Calculations on spinel ZnGa2O4 (Fd-3m) with DFT-HSE06 yield a V/N of 10 Å3/atom.
With r2SCAN+rVV10, we obtain for Li2SrBr4 (Pnma) a V/N of 25 Å3/atom.
With PBE0, we obtain for CsSbO3 (C2/m, monoclinic) a V/N of 18 Å3/atom.
With DFT-r2SCAN, we obtain for V9Hg2B16 (Immm, orthorhombic) a V/N of 9 Å3/atom.
Calculations on Mg5CBi2 (C2/m) with r2SCAN+rVV10 yield a V/N of 24 Å3/atom.
With DFT (LDA), we obtain for Li2TeF6 (P312) a V/N of 11 Å3/atom.
Calculations on W4Mn3 (P6/mmm) with DFT-r2SCAN yield a V/N of 14 Å3/atom.
With DFT-r2SCAN, we obtain for Ni8Mg (I4/mmm, tetragonal) a V/N of 11 Å3/atom.
With DFT-PBEsol, we obtain for LiIBr2 (P63/mmc, hexagonal) (+1% uniaxial strain parallel to [1-100]) a V/N of 30 Å3/atom.
Calculations on La2NiO3F2 (Cccm, orthorhombic) with r2SCAN+U yield a V/N of 13 Å3/atom.
With DFT-r2SCAN, we obtain for Cs3RbCr2O8 (P-3m1) a V/N of 21 Å3/atom.
With MS2, we obtain for rocksalt PbTe (Fm-3m, cubic) a V/N of 34 Å3/atom. When it is measured, the volume is 33.36 Å³/atom (120 K, diffraction).
With DFT-r2SCAN, we obtain for Pb6S2Te3Se (Cm, monoclinic) a V/N of 31 Å3/atom.
Calculations on Ca3Pd8Ga (R3m, rhombohedral) with DFT-r2SCAN yield a V/N of 18 Å3/atom.
With r2SCAN+rVV10, we obtain for CsHg2AuBr8 (P-1, triclinic) a V/N of 35 Å3/atom.
Calculations on V6NiSb (Pm-3, cubic) with DFT-r2SCAN yield a V/N of 14 Å3/atom.